formula & method & unit cell volume [Å³] \\
\hline
SrGePt (P213, 12 atoms per cell) & experiment & 287.8 \\
AgAl11O17 (β-alumina, P63/mmc, Z = 2, single crystal, ion-exchanged from Na β-alumina with about 25% excess soda, X-ray diffraction) & experiment & 609.7 \\